Simulation summary

* C14H15N3O4 in P-1: r2SCAN+rVV10 avg. Bader charge (C) 0.34 e, avg. Bader charge (H) 0.21 e, avg. Bader charge (O) -1.22 e, avg. Bader charge (N) -1.01 e
* CsMg₄Pb₂ in R3̄m: r²SCAN volume 31.9 A^3/atom
* Rb2CdTiO4 in I-4: r²SCAN volume 18.6 A^3/atom
* La₄MgO₁₃Si₃ in P6₃: r2SCAN shifted to the HSE06 gap RI at 589 nm (polarization ⊥ c) 1.87, n (E ∥ c, λ = 589 nm) 1.85
* magnesium tantalate (MgTa₂O₆) in C2/m: GGA-PBEsol compression modulus 118 GPa; vs measured: MgTa2O6 (P42/mnm): bulk modulus = 205.8 GPa (powder, high-pressure synchrotron X-ray diffraction)
* CuGe₂O₈Y₂ in Cm: r²SCAN average electron effective mass 22.00 m0
* Ag₂CdGeSSe₃ in Cm: HSE calculated electronic band gap 1.03 eV
* AuNPtSr₂ in P4/mmm: r²SCAN volume 22.3 A^3/atom
* Ir₅Sn₂ in P4/mmm: GGA-PBEsol mass per unit volume 16.89 g cm⁻³, mean nearest-neighbour (NN) spacing 2.731 Å, length of lattice vector a 3.947 Å, length of lattice vector c 7.564 Å, mean first-shell distance ⟨R⟩ for the Ir site 2.754 Å
* B₆Co₂₂Sb in Fm3̄m: r2SCAN with spin–orbit coupling m_L(Sb) with spins along the a direction 0.002 μ_B
* Ag₂Cr₂S₆Sn in C2/m: r2SCAN and PBEsol+U high-frequency relative permittivity 7.91, ε_ion 2.39, index of refraction 2.81, double refraction 0.307, R (below E_g) 0.226, electronic polarisability 40.9 Å³ per formula unit
* Ca₃P₄Pd₄ in Pmmm: r²SCAN reflectance at a wavelength of 450 nm 36 %, reflectance at a wavelength of 550 nm 35 %, reflectance at a wavelength of 633 nm 41 %, reflectance at a wavelength of 650 nm 43 %
* zircon-type ZrSiO₄, substitutional La impurity at the Zr site complexed with a substitutional Y impurity at the Zr site: r²SCAN binding energy of the complex for (La_Zr–Y_Zr)⁻ from La_Zr⁰ + Y_Zr⁻ (energy released on pairing) 0.06 eV, binding energy of the complex for (La_Zr–Y_Zr)²⁻ from La_Zr⁻ + Y_Zr⁻ (energy released on pairing) -0.29 eV
* BiCa₈Sn₂ in C2/m: r²SCAN electric field gradient (EFG) V_zz at tin nuclei 7.11 ×10²¹ V/m², Sn quadrupolar asymmetry parameter η_Q 0.40, electric field gradient (EFG) V_zz at bismuth nuclei -25.7 ×10²¹ V/m², Bi quadrupolar asymmetry parameter η_Q 0.56, Bi quadrupolar coupling constant C_Q (absolute value) 262 MHz, highest nuclear quadrupole resonance frequency of bismuth 42.5 MHz
* BiCr₂CuO₈ in I4̄m2: HSE calculated E_g (direct) 1.40 eV, calculated band-gap energy (incl. SOC) 1.25 eV, calculated lowest direct energy gap with spin–orbit effects 1.27 eV
* CaRhAl4Si2 in P4/mmm: r²SCAN single-crystal elastic constant C33 182.6 GPa, single-crystal elastic constant C44 65.58 GPa, Voigt-Reuss-Hill Poisson ratio ν_VRH 0.245, polycrystalline longitudinal elastic wave velocity v_l 7.075 km/s, aggregate shear-wave velocity V_S 4.113 km/s, θ_D from the mean sound velocity 520.7 K
* BiLi₅O₅ in C2/m: r²SCAN hull distance 0.0 meV per atom, cohesive energy of the solid 3.99 eV/atom, mass per unit volume 4.65 g cm⁻³, E_form (SOC) -1.729 eV/atom
* Ti3Pt in Pm-3n, +2% biaxial strain in the (111) plane, other dimensions held: PET-OMAD-S (machine-learned potential) min. optical phonon freq. at Γ (imag. as negative) 114.8 1/cm
* ferric arsenate (FeAsO₄) in P1̄: r2SCAN+U (remark: without LO-TO splitting) highest optical phonon frequency at Γ 898 1/cm
* orthorhombic thulium manganite: HSE (remark: 4f moments left out) size of the largest magnetic moment inside any manganese atomic sphere 3.32 μ_B; vs measured: ordered moment = 3.75 μB (for Mn, at 2 K, by neutron diffraction, on a powder)
* AgAlMg₂ in Pmmm: r²SCAN interband part of Im ε(ω) at a photon energy of 0.5 eV 80, interband part of Im ε(ω) at a photon energy of 0.75 eV 64, interband part of Im ε(ω) at a photon energy of 1 eV 58, interband part of Im ε(ω) at a photon energy of 1.25 eV 39, interband part of Im ε(ω) at a photon energy of 1.5 eV 32, interband part of Im ε(ω) at a photon energy of 2 eV 19
* strontium lanthanum gallate (SrLaGaO₄) in I4mm: r²SCAN r.m.s. amplitude of thermal vibration of Sr along the c-axis at T = 298 K 0.064 Å, root mean square atomic displacement (Sr, ⊥ c, 298 K) 0.079 Å, r.m.s. amplitude of thermal vibration of La along the c-axis at T = 298 K 0.060 Å, root mean square atomic displacement (La, ⊥ c, 298 K) 0.081 Å, r.m.s. amplitude of thermal vibration of Ga along the c-axis at T = 298 K 0.082 Å, root mean square atomic displacement (Ga, ⊥ c, 298 K) 0.054 Å
* cubic ZnTe(110)/cubic CdSe(110) junction: HSE valence band offset E_v(film) − E_v(substrate) 0.89 eV; vs measured: the interface of ZnTe with CdSe (zincblende): valence band offset = 0.64 eV (in size, film, type II alignment, x-ray photoelectron spectroscopy)
* MnNbO₄ in Pm: HSE calculated electronic band gap 3.26 eV
* Be₃P₄Zn₃ in Pmm2: r²SCAN magnetic moment 0.00 Bohr magnetons per atom
* ordered HfSe₁.₅S₁.₅ in Pm: r2SCAN and r2SCAN+rVV10 (remark: signs depend on the cell's orientation) Pockels coefficient r11 4.84 pm/V, Pockels coefficient r51 -0.87 pm/V, Pockels coefficient r13 -0.62 pm/V, Pockels coefficient r62 0.27 pm/V, Pockels coefficient r33 -0.27 pm/V, Pockels coefficient r31 -0.25 pm/V
* scandium monotelluride (ScTe) in P6₃/mmc, substitutional Au impurity at the Sc site, 1 in 16: optB88-vdW DOS within ~0.4 eV of E_F 0.698 states/eV per atom
* BaS₄Sb₂ in Cmcm: HSE calculated electronic band gap 0.64 eV
* Cr3Rh in Pm-3n: r²SCAN (remark: metallic, and in good metals electrons carry most of the heat) K/G 1.46, longitudinal elastic wave velocity (v_l) 5.34 km/s, speed of sound (transverse waves) 3.19 km/s, v_m 3.53 km/s, Θ_D 443 K, minimum lattice thermal conductivity κ_min 1.2 W/m-K; vs measured: Debye temperature = 460 K (β A15)
* C₂Mn₃N₂S₄ in C2/m: r2SCAN+rVV10 formation energy -0.22 eV/atom
* In₃Se in Imma: HSE calculated band-gap energy (incl. SOC) 0.00 eV
* AgGaPd₂ in P4/mmm, (110) facet, 8.2 Å film: HSE12s calculated electronic band gap 0.00 eV